DFT results

GeC (R-3m) (+3% uniaxial strain along [1-100]) was studied in DFT-PBEsol, where its mean atomic volume equals 12.6 Å3/atom. Within r2SCAN+rVV10, B2 F7 Na1 (No. 15) is found to have a mean atomic volume of 13.3 Å3/atom. Experimentally, SiS2 (Ibam) has a volume of 24.65 Å³/atom (diffraction). orthorhombic SiS2 (No. 72) was studied in PBE+D3(BJ), where its mean atomic volume equals 23.6 Å3/atom. Within DFT-PBE, intermetallic DyPdCd (No. 189) is found to have a mean atomic volume of 21.9 Å3/atom. Al2S3 (aluminum sulfide) (No. 167) was studied in DFT (LDA), where its mean atomic volume equals 16.8 Å3/atom. MgZnSe2 (magnesium zinc selenide) (No. 166) (-1.2% uniaxial strain parallel to [0001]) was studied in DFT-PBE, where its mean atomic volume equals 20.0 Å3/atom. Measurements on AuAl2 (Fm-3m) find a volume of 18.00 Å³/atom (diffraction). purple plague (AuAl2) (No. 225) was studied in DFT-r2SCAN, where its mean atomic volume equals 18.1 Å3/atom. Within r2SCAN+rVV10, Ag2 As1 S4 Tm1 (No. 1) is found to have a mean atomic volume of 20.6 Å3/atom. Experimentally, K2TiF6 (P-3m1) has a volume of 14.63 Å³/atom (diffraction). K2TiF6 (potassium titanium fluoride) (No. 164) was studied in DFT-r2SCAN, where its mean atomic volume equals 14.4 Å3/atom. Within r2SCAN+U, Li3Ti3Cl14 (P1) is found to have a mean atomic volume of 25.3 Å3/atom. Within PET-OMAD-S (machine-learned potential), Al2 As1 Sb1 (No. 115) is found to have a mean atomic volume of 25.9 Å3/atom. As1 Ga2 P1 (No. 166) was studied in DFT (LDA), where its mean atomic volume equals 17.2 Å3/atom. In experiments on BaH2 (Pnma), the volume is 18.54 Å³/atom (diffraction). Within DFT (LDA), BaH2 (barium hydride) (No. 225) is found to have a mean atomic volume of 19.7 Å3/atom. Within DFT-r2SCAN, CdHgSe2 (cadmium mercury selenide) (No. 160) is found to have a mean atomic volume of 29.3 Å3/atom. Within r2SCAN+rVV10, intermetallic ThPdBi (No. 189) is found to have a mean atomic volume of 25.1 Å3/atom. IrZnB (Fdd2) was studied in DFT-PBE, where its mean atomic volume equals 12.6 Å3/atom. LiCo2FeO6 (lithium cobalt iron oxide) (No. 1) was studied in r2SCAN+U, where its mean atomic volume equals 9.1 Å3/atom. Within DFT-r2SCAN, RaMnGaN4 (radium manganese gallium nitride) (No. 82) is found to have a mean atomic volume of 17.1 Å3/atom. TaW3 (Pm-3m) was studied in optB86b-vdW, where its mean atomic volume equals 16.8 Å3/atom. Within DFT-PBE, HfMoSi (hafnium molybdenum silicide) (No. 216) is found to have a mean atomic volume of 18.6 Å3/atom. Within DFT-r2SCAN, LaSc3O6 (P63/m) is found to have a mean atomic volume of 13.6 Å3/atom. As measured, C (P63/mmc) has a volume of 8.82 Å³/atom (diffraction). Within r2SCAN+rVV10, graphite (C) (No. 194) is found to have a mean atomic volume of 8.7 Å3/atom. Na3YF6 (P-1) was studied in DFT-r2SCAN, where its mean atomic volume equals 12.8 Å3/atom. Within DFT-r2SCAN, TmPd6Sb (thulium palladium antimonide) (No. 225) is found to have a mean atomic volume of 16.4 Å3/atom.